orthorhombic CdNaP (space group Pnma) / r2SCAN meta-GGA / shear modulus G: 26.8 GPa / modulus of elasticity: 68.4 GPa / Poisson ratio: 0.27 / mass per unit volume: 4.41 g/cc / bulk modulus under hydrostatic loading: 49.8 GPa / A_U: 0.34
monoclinic VK3F6 (space group C2/m) / r2SCAN with spin–orbit coupling / spin magnetization: 0.14 T
triclinic ZrCaGeO5 (space group P-1), interstitial hydrogen atom, defect formation energy minimized over growth conditions / r2SCAN with HSE06 band edges / formation energy with the Fermi level at midgap: 0.11 eV
monoclinic Zn2SrF6 (space group C2/m) / HSE06 hybrid DFT / calculated band gap: 6.9 eV
monoclinic Ni2NaP3O10 (space group P21/m) / r2SCAN+U / d_NN(P–O): 1.49 angstrom / d_NN(Ni–O): 2.05 angstrom / d_NN(Na–O): 2.20 angstrom
KNaAg2(NO3)2F2 (space group Imm2) / GW (G₀W₀@r2SCAN) / calculated band gap: 4.9 eV
LaCu2As2 (space group P4/nmm) / r2SCAN meta-GGA / electric field gradient V_zz at La: 0.39 ×10²¹ V/m² / La-site field-gradient asymmetry parameter: 0.00 / absolute value of eQV_zz/h at the lanthanum nucleus: 1.95 MHz / highest zero-field quadrupole resonance frequency of the La nuclei: 0.418 MHz
orthorhombic ZrHfSb (space group Pnma) / r2SCAN meta-GGA / absolute value of eQV_zz/h at the zirconium nucleus: 14.6 MHz / highest zero-field quadrupole resonance frequency of the Zr nuclei: 3.92 MHz / electric field gradient V_zz at Sb: 7.11 ×10²¹ V/m² / Sb-site field-gradient asymmetry parameter: 0.12 / absolute value of eQV_zz/h at the antimony nucleus: 93.4 MHz / highest zero-field quadrupole resonance frequency of the Sb nuclei: 27.9 MHz
hexagonal ZrS2 (space group P63mc), (0001) biaxial strain, ε = -0.5% / DFT-LDA (remark: doubtful: differences from other cells or methods may come from unequal k-meshes, smearings or other settings) / effective mass of electrons: 0.67 m0
Ca2MnN3 (space group P-1) / r2SCAN meta-GGA / elastic constant C45: -3.9 GPa / elastic constant C46: -4.0 GPa / elastic constant C56: -10.5 GPa
AM-1 (Na2TiSi4O11·2H2O) / r2SCAN meta-GGA / number of 3d electrons per titanium atom in filled states: 2.0 / occupied Ti 3d band center relative to the valence band maximum: -2.20 eV / number of 1s electrons per hydrogen atom in filled states: 0.4 / occupied H 1s band center relative to the valence band maximum: -6.43 eV / number of 3p electrons per silicon atom in filled states: 0.9 / occupied Si 3p band center relative to the valence band maximum: -4.61 eV
Ag2Si2O5 (space group Pbcn) / r2SCAN meta-GGA / energy separation between the two highest valence bands: 0.00 eV
monoclinic Mn5CoO12 (space group C2/m) / r2SCAN+U+rVV10 / B_0: 79 GPa
monoclinic PuBiTl2S4 (space group P2/m) / HSE06 hybrid DFT / calculated band gap: 1.6 eV
monoclinic ZnGaInO4 (space group P2/m), indium-site vacancy paired with an interstitial hydrogen atom, atomically ordered alloy / HSE06 hybrid DFT (remark: v_In–H_i(+2) can rearrange into a lower defect; the host may rearrange around v_In–H_i(+2)) / spin magnetic moment in the +2 charge state: 2 μB
orthorhombic C6H6AgClO4 (space group Cmcm) / r2SCAN+rVV10 / dE_g/dP: -50.1 meV/GPa / calculated hydrostatic deformation potential of the gap (dE_g/dlnV): 1.12 eV / calculated volume deformation potential of the minimum direct band gap: 0.40 eV / bulk modulus under hydrostatic loading: 22.3 GPa
rhombohedral TiBaO3, uniaxial strain ε = +2.25% along [11-20] / DFT (PBEsol) / V/N: 13 Å3/atom; vs lab value: unstrained TiBaO3 (R3m): volume 12.83 Å³/atom (diffraction)
rhombohedral BiLa3O6 (space group R-3), conduction electrons / HSE06 with spin–orbit coupling (remark: The electrons are so heavy that they may hop rather than move in bands, which the calculation assumes) / Seebeck coefficient at 300 K and a carrier concentration of 1e+18 cm⁻³: -746 μV K⁻¹ / Seebeck coefficient at 300 K and a carrier concentration of 1e+19 cm⁻³: -547 μV K⁻¹ / Seebeck coefficient at 300 K and a carrier concentration of 1e+20 cm⁻³: -348 μV K⁻¹ / Seebeck coefficient at 300 K and a carrier concentration of 1e+21 cm⁻³: -140 μV K⁻¹
monoclinic GaKSe2 (space group C2/c), +2.4% biaxial (001) strain at constant perpendicular cell length / r2SCANh / calculated direct band gap: 3.490 eV
tetragonal B2PAs (space group P-4m2), (100) biaxial strain, ε = +0.75% / PET-OMat-S (machine-learned potential) / energy relative to the unstrained structure: 1.617 meV per atom / average in-plane stress (σ_xx + σ_yy)/2 (tensile > 0): 2.649 GPa
Zr3Te4 (space group C2/m) / r2SCAN+rVV10 / shear modulus G: 37.2 GPa / modulus of elasticity: 93.7 GPa / Poisson ratio: 0.26 / mass per unit volume: 6.83 g/cc / bulk modulus under hydrostatic loading: 64.8 GPa / A_U: 0.72
rhombohedral PtBa4O6 (space group R-3c), platinum-site rhodium, on 1 of 4 sublattice sites / r2SCAN meta-GGA / total magnetization of the cell: 1 μB / maximum local spin moment: 0.515 μB
baddeleyite-type HfO2, hafnium-site niobium paired with hafnium-site yttrium / HSE06 hybrid DFT / transition level ε(+1/0) measured from the VBM: 0.28 eV / transition level ε(+1/0) measured down from the CBM: 5.41 eV / transition level ε(0/-1) measured from the VBM: 4.02 eV / transition level ε(0/-1) measured down from the CBM: 1.67 eV / transition level ε(-1/-2) measured from the VBM: 4.76 eV / transition level ε(-1/-2) measured down from the CBM: 0.93 eV
monoclinic Bi2SeSI2 (space group Pm) / r2SCAN shifted to the HSE06 gap with spin–orbit coupling / refractive index (589 nm, 33° from c): 3.38 / refractive index at 589 nm for light polarized at 30° to a: 3.53 / refractive index for 589 nm light polarised parallel to the b-axis: 3.72
monoclinic Al3Zn7 (space group C2/m) / r2SCAN meta-GGA / V/N: 15 Å3/atom
falottaite (MnC2O4·3H2O) / r2SCAN+U+rVV10 shifted to the HSE06 gap / zero-frequency electronic refractive index: 1.54 / high-frequency dielectric constant: 2.36 / refractive index at 589 nm: 1.55 / long-wavelength birefringence: 0.104 / birefringence value (Δn) at λ = 589 nm: 0.114 / constringence: 49
cubic ordered Mg0.75Zn0.25S (space group P-43m), sulfur-site nitrogen, defect formation energy minimized over growth conditions / r2SCAN with HSE06 band edges / formation energy with the Fermi level at midgap: 1.95 eV
TiOF2 (space group C2221) / r2SCAN meta-GGA / V/N: 12 Å3/atom
monoclinic ordered GeSe1.5S0.5 (space group Cm) / HSE06 hybrid DFT / calculated band gap: 2.1 eV
hexagonal TaLiO2 (space group P63/mmc) / r2SCAN meta-GGA / V/N: 9 Å3/atom
ZrSnS3Se (space group P3m1), Al substituting for Sn (site 1 of 2), 1 in 6 / rev-vdW-DF2 / energy of substitution: -0.8 eV
Ba2YS3 (space group C2/m) / r2SCAN+rVV10 / d_NN(Y–S): 2.82 angstrom / d_NN(Ba–S): 3.04 angstrom